When SrAg<sub>2</sub>Ga<sub>2</sub> (No. 139) is calculated with r²SCAN, the plasma frequency ω<sub>p</sub> is 5.28 eV, the √⟨v_F²⟩ is 7.49 ×10⁵ m/s, the ρ·λ is 14.4 ×10⁻¹⁶ Ω m², the minimum plasma frequency is 4.85 eV, the maximum plasma frequency is 6.07 eV and the resistivity–mean free path product along the best axis is 12.5 ×10⁻¹⁶ Ω m².

We ran r²SCAN+U shifted to the HSE06 gap on MgMn3O7 (R-3) and found that its zero-frequency electronic refractive index is 2.27, its electronic dielectric constant is 5.14, its 589 nm refractive index is 2.38, its birefringence Δn at long wavelengths is 0.329, its optical birefringence at 589 nm is 0.379 and its constringence is 16.

We ran r²SCAN + spin-orbit coupling on holes in YAg(CO3)2 (C2/c) (remark: The holes are so heavy that they may hop rather than move in bands, which the calculation assumes) and found that its 600 K Seebeck coefficient when doped to 1e+18 carriers per cubic centimeter is 837 μV/K, its 600 K Seebeck coefficient when doped to 1e+19 carriers per cubic centimeter is 638 μV/K, its 600 K Seebeck coefficient when doped to 1e+20 carriers per cubic centimeter is 440 μV/K and its 600 K Seebeck coefficient when doped to 1e+21 carriers per cubic centimeter is 239 μV/K.

In the lab, Mn (P4132) shows a band gap of 0 eV (a metal, no gap). When Mn (No. 191) is calculated with r²SCAN, the calculated E<sub>g</sub> is 0.00 eV.

We ran HSE06 on a Mg substitutional on In in InAlSb<sub>2</sub> (No. 122) and found that its (0/-1) defect level above the top of the valence band is 0.03 eV and its (0/-1) defect level below the bottom of the conduction band is 1.30 eV.

We ran r²SCAN on CaY3Ni8 (R3m) (remark: metallic, and in good metals electrons carry most of the heat) and found that its B/G ratio is 2.72, its longitudinal sound velocity v<sub>L</sub> is 5.05 km s⁻¹, its transverse acoustic velocity is 2.51 km s⁻¹, its Debye velocity is 2.81 km s⁻¹, its Debye temperature is 339 K and its lower limit of lattice thermal conductivity is 0.92 W m-1 K-1.

We ran PBEsol on Ca<sub>3</sub>Zn (No. 123) and found that its cell volume per atom is 31.8 Å³/atom.

When B2Ir2Zn (I4/mmm, no. 139) is calculated with r²SCAN, the shear modulus is 123 GPa, the modulus of elasticity is 317 GPa, the Poisson's ratio ν is 0.29, the ρ<sub>calc</sub> is 14.1 g/cm³, the bulk modulus is 247 GPa and the A^U is 0.25.

We ran r²SCAN on ZnTiNb<sub>2</sub>O<sub>8</sub> (No. 3) (300 K) and found that its third-order force as a percentage of the second-order force for classical thermal displacements is 15, its four-phonon share of heat-carrying phonon scattering in per cent is 12 and its wave-like tunneling share of κ<sub>L</sub> in percent is 21.

Experiment gives AgGaTe2 (I-42d) a formation enthalpy of -119.6 kJ/mol (298 K, EMF). We ran r²SCAN+rVV10 on AgGaTe<sub>2</sub> (No. 115) and found that its heat of formation is -0.27 eV atom⁻¹.

When AuCoS<sub>2</sub> (No. 166) is calculated with r²SCAN, the directionally averaged hole effective mass (harmonic mean) is 0.765 m_0.

We ran r²SCAN on Sb<sub>3</sub>O<sub>4</sub>Cl (No. 13) and found that its electric field gradient V<sub>zz</sub> at Cl is -3.76 ×10²¹ V/m², its quadrupole asymmetry parameter for chlorine is 0.28, its modulus of the chlorine nuclear quadrupole coupling e²Qq/h is 7.42 MHz and its max. NQR freq. (Cl) is 3.76 MHz.

We ran r²SCAN with HSE06 band edges on N on S's site in sulvanite Cu3NbS4 (P-43m) and found that its no. of unpaired electrons for defect charge 0 is 1 and its no. of unpaired electrons for defect charge -1 is 0.00.

We ran r²SCAN on Sr<sub>4</sub>Pd<sub>2</sub>In<sub>3</sub> (No. 12) and found that its DOS(E<sub>F</sub>) is 0.45 per eV per atom.

We ran r²SCAN on AuCu3-type LaPb<sub>3</sub> and found that its shear modulus is 19 GPa and its modulus of elasticity is 52 GPa.

We ran r²SCAN+rVV10 on Dy3InSe2 (Immm) and found that its shear modulus is 44 GPa and its modulus of elasticity is 109 GPa.